Calculated properties

Calculations on Ga2In5P3Sb4 [#160] with PBEsol yield a heat of formation of -0.05 eV per atom.
Calculations on Sr2SO5 [C2] with SevenNet-0 (machine-learned potential) (remark: doubtful: the cell and its end members may not have kept one structure) yield an excess enthalpy over a mechanical mixture of Aea2 SrS3 and Aea2 SrO3 of -299.9 meV per atom.
With r2SCAN, we obtain for Ir12BaB6 [#166] a modulus of rigidity of 96.8 GPa, a Young's modulus of 260 GPa, a Poisson's ratio (μ) of 0.34, a crystallographic density D_x of 16.7 g/cc, a hydrostatic bulk modulus of 275 GPa and an A^U of 0.49.
With r2SCAN+rVV10, we obtain for C10H8BrN3O2 [#2] a modulus of rigidity of 5.7 GPa, a Young's modulus of 14.9 GPa, a Poisson's ratio (μ) of 0.31, a crystallographic density D_x of 1.90 g/cc, a hydrostatic bulk modulus of 12.3 GPa and an A^U of 5.0.
Calculations on ScTeSe4 [#12] with r2SCAN+rVV10 yield a volume of 25.8 Å^3/atom.
With SevenNet-l3i5 (machine-learned potential), we obtain for Na3Rb2CsAs2 [#166] a C44 of 6.81 GPa, a maximum phonon frequency at Γ (simulation cell) of 245.8 cm-1, a ν_H of 0.324, a longitudinal wave speed c_L in a polycrystal of 2.694 km s⁻¹, a polycrystalline transverse sound velocity of 1.374 km s⁻¹ and a θ_D from the mean sound velocity of 134.5 K.
Calculations on a nanosheet of N2SI2 [#14] (layer count 2) with r2SCAN+D3(BJ) yield a cleavage energy E_cl of 0.18 J m-2.
Calculations on CoGeSi [#216] with MACE-MPA-0 (machine-learned potential) yield a minimum optical phonon frequency ω_min at the Γ point (imaginary modes negative) of 229.1 cm-1.
Calculations on the InCaO2Cl(100) surface [#12] (film thickness 21.6 Å) with r2SCAN yield a surface formation energy of 0.84 J m-2.
With PBEsol, we obtain for Cu2TlCsI4 [#23] a heat of formation of -0.68 eV per atom.
Calculations on Sc2BiK3Se6 [#12] with r2SCAN + SOC yield an electronic band gap at the r2SCAN+SOC level of 2.18 eV.
Calculations on Zr2Pd [#140] with r2SCAN+SOC yield an average DOS within approximately ±0.2 eV of the Fermi level of 1.073 states/eV per atom.
Calculations on a nanosheet of GeBiSbTe4 with PBEsol yield a CBM depth below vacuum of 4.17 eV.
With r2SCAN with HSE06 band edges, we obtain for the Nb3Rh/β-Ga2O3 (001) interface (remark: this method failed its lab check) a Schottky barrier to the conduction band of 0.03 eV and a Schottky barrier to the valence band of 4.16 eV.
Calculations on Tl3K5O [#63] with r2SCAN yield an electron occupation of the 2p subshell per oxygen atom of 5.4 and a DOS-weighted average of E − E_VBM over occupied O 2p states of -1.71 eV.
Calculations on CoLuC2 [#38] with r2SCAN yield a bulk modulus of 189 GPa.
With r2SCAN with HSE06 band edges, we obtain for MoSi2 on Si(111), with segregated Ag (remark: this method failed its lab check) a Schottky barrier to the conduction band of 0.77 eV and a Schottky barrier to the valence band of 0.35 eV.
Calculations on CoDyH6 [#166] with r2SCAN yield an effective mass of holes in the a–b plane of 0.54 m₀ and a m_h* (∥ c) of 0.45 m₀.
Calculations on BeCa17Sr9O27 [#160] with r2SCAN yield a modulus of rigidity of 66 GPa and a Young's modulus of 162 GPa.
With r2SCAN, we obtain for ScGe3 [Pm-3m] a mean Bader effective charge Q_B of Sc of 1.52 e and a mean Bader effective charge Q_B of Ge of -0.51 e.
With r2SCAN, we obtain for TcAg2F6 [#136] a conduction-band effective mass of 4.70 m₀.
Calculations on AlNi2Zr2 [#127] with r2SCAN yield an imaginary dielectric function ε_2 (interband only) at 0.5 eV of 67, an imaginary dielectric function ε_2 (interband only) at 0.75 eV of 40, an imaginary dielectric function ε_2 (interband only) at 1 eV of 43, an imaginary dielectric function ε_2 (interband only) at 1.25 eV of 38, an imaginary dielectric function ε_2 (interband only) at 1.5 eV of 26 and an imaginary dielectric function ε_2 (interband only) at 2 eV of 22.
With r2SCAN, we obtain for Pt4CuAl3 [P2/m] (on the lattice of Ag4CuAl3) a θ_D from the mean sound velocity of 244.1 K.
With r2SCAN shifted to the HSE06 gap, we obtain for TaBa2Li3N4 [#15] a long-wavelength limit of the optical refractive index n_∞ of 2.30, an ion-clamped dielectric constant of 5.30, a refractive index at 589 nm of 2.41, a zero-frequency electronic birefringence Δn(0) of 0.041, an optical anisotropy Δn (589 nm) of 0.050 and a constringence of 15.
With r2SCAN+rVV10, we obtain for Ba10As4O3 [#139] a Ba 5d partial density of states at the Fermi level per eV per Ba atom of 0.69, an As 4s partial density of states at the Fermi level per eV per As atom of 0.007, an As 4p partial density of states at the Fermi level per eV per As atom of 0.081 and an O 2p partial density of states at the Fermi level per eV per O atom of 0.011.
With r2SCAN + SOC, we obtain for holes in Na3Al(HPO4)(PO4)(OH) [C2/m] (remark: The holes are so heavy that they may hop rather than move in bands, which the calculation assumes) a thermoelectric power at 300 K and a carrier density of 1e+18 cm⁻³ of 743 μV/K, a thermoelectric power at 300 K and a carrier density of 1e+19 cm⁻³ of 544 μV/K, a thermoelectric power at 300 K and a carrier density of 1e+20 cm⁻³ of 345 μV/K and a thermoelectric power at 300 K and a carrier density of 1e+21 cm⁻³ of 133 μV/K.
With r2SCAN, we obtain for TiCuRbSe2S [#63] an imaginary dielectric function ε_2 (interband only) at 3 eV of 4.1 and an imaginary dielectric function ε_2 (interband only) at 5 eV of 4.9.
With r2SCAN+rVV10, we obtain for the Mn2Au (103)/Ta5B6 (010) interface a shortest interfacial contact distance of 1.97 angstrom.
Experimentally, CuGaSe2 (I-42d) has a volume of 21.76 Å³/atom (293 K, diffraction). Calculations on copper gallium selenide [#166] with r2SCAN yield a volume of 22.7 Å^3/atom.
Calculations on FrAlPo2 [C2/c] with r2SCAN+rVV10 yield a V_zz at the Po nucleus of -62.8 ×10²¹ V/m² and an asymmetry parameter of the electric field gradient at Po of 0.09.
With r2SCAN, we obtain for the HfGa3/In2AsP (001) interface an interface energy per unit area of 0.49 J m-2.
Calculations on the Ga2AsP (001) [zincblende (100)]/CuCl (100) interface, coincidence cell 2 with r2SCAN+rVV10 yield a shortest interfacial contact distance of 2.16 angstrom.